At the DFT (r2SCAN) level, ScAgBaS3 [P21/m, No. 11] (remark: without LO-TO splitting) shows a top optical phonon of 304 cm⁻¹.
At the r2SCAN0 level, 1T-PtS2 [P-3m1] (remark: without LO-TO splitting) shows a top optical phonon of 358 cm⁻¹. Measurements on PtS2 (P-3m1) find a highest zone-centre phonon of 343 cm⁻¹ (film, Raman).